First-principles data

compound	space group	system	measured	theory	remark	result
LaZnAsO	R-3m, #166	-	-	r²SCAN	-	Zn NQCC (absolute value) 6.72 MHz; highest ν_NQR(Zn) 2.02 MHz; zz component of the As electric-field-gradient tensor in its principal axis system -0.22 ×10²¹ V/m²; electric field gradient asymmetry η at the arsenic nucleus 0.00; As NQCC (absolute value) 1.67 MHz; highest ν_NQR(As) 0.834 MHz
Zr4C2TeSe	P-6m2, #187	-	-	HSEsol	-	calculated energy gap 0.00 eV
intermetallic Ti2FeNi9	P4/mmm, #123	-	-	GGA-PBEsol	-	DOS near EF (about ±0.4 eV) 0.596 states/eV per atom; spin polarization ratio near the Fermi energy -22.06 %; G_Hill 108.8 GPa; isotropic Young's modulus in the Voigt–Reuss–Hill (VRH) scheme 279.8 GPa; elastic stiffness c11 314.7 GPa; elastic stiffness c12 165.1 GPa
Ca4PAt5	C2/m, #12	-	-	r²SCAN+rVV10	-	calculated energy gap 2.45 eV
YZrSi	P4/nmm	-	-	r²SCAN	-	average volume of yttrium atoms by Bader partitioning 17.4 Å^3; average volume of zirconium atoms by Bader partitioning 18.9 Å^3; average volume of silicon atoms by Bader partitioning 32.2 Å^3
a-Hf18.18Si18.18N18.18O45.45 (at.%)	-	platinum-on-silicon substitution (Pt_Si), mean value for the sites sampled	-	HSE	this method missed its lab check in oxides; a learned potential made the glass	vertical charge transition level above the VBM, charge +1 to 0 2.88 eV; vertical (Franck–Condon) +1 → 0 transition level below the CBM 1.54 eV; vertical charge transition level above the VBM, charge 0 to -1 2.39 eV; vertical (Franck–Condon) 0 → -1 transition level below the CBM 1.96 eV; vertical charge transition level above the VBM, charge -1 to 0 0.43 eV; vertical (Franck–Condon) -1 → 0 transition level below the CBM 3.98 eV
La2GaSbO7	Imma	at 600 K	-	r²SCAN	-	wavenumber below which vibrational modes carry 50% of the heat current 69 1/cm; wavenumber below which vibrational modes carry 90% of the heat current 275 1/cm
BaSm2S4 (barium samarium sulfide)	Pnma, #62	-	-	r²SCAN+rVV10	-	E(VB) − E(VB−1) 0.00 eV
LiInSi2O6 pyroxene	-	-	-	r²SCAN + SOC	-	magnitude of the valence-band spin splitting 0.00 meV; valence-band spin-splitting coefficient α 0.00 eV Å; conduction-band spin splitting 0.00 meV; CB spin-splitting coefficient α 0.00 eV Å
monoclinic VBiO4	C2/c	-	-	SevenNet-l3i5 (machine-learned potential)	-	lowest ω_opt(Γ) (< 0 if imaginary) 57.39 1/cm
In3AsP2	Cc	-	-	HSE	-	calculated minimum direct energy gap 1.00 eV; calculated Eg^SOC 0.94 eV
RuAsSe	P21, #4	-	-	r²SCAN	-	formation enthalpy -0.51 eV per atom
M-type YTaO4	-	-	-	PBE0	-	lowest ω_opt(Γ) (< 0 if imaginary) 117.0 1/cm
W10O29	P2/m	-	volume 13.67 Å³/atom (diffraction)	r²SCAN+U	-	V/N 13.8 A^3/atom
BaHg2	Imma	(110) surface, 10.8 Å film	-	GGA-PBEsol	-	work function Φ 2.95 eV
NiGeO3	R-3, #148	-	-	PET-OMat corrected by r²SCAN, by classical dynamics	-	average linear CTE (300–1200 K, MD with a DFT-corrected MLIP) 10.2 ppm/°C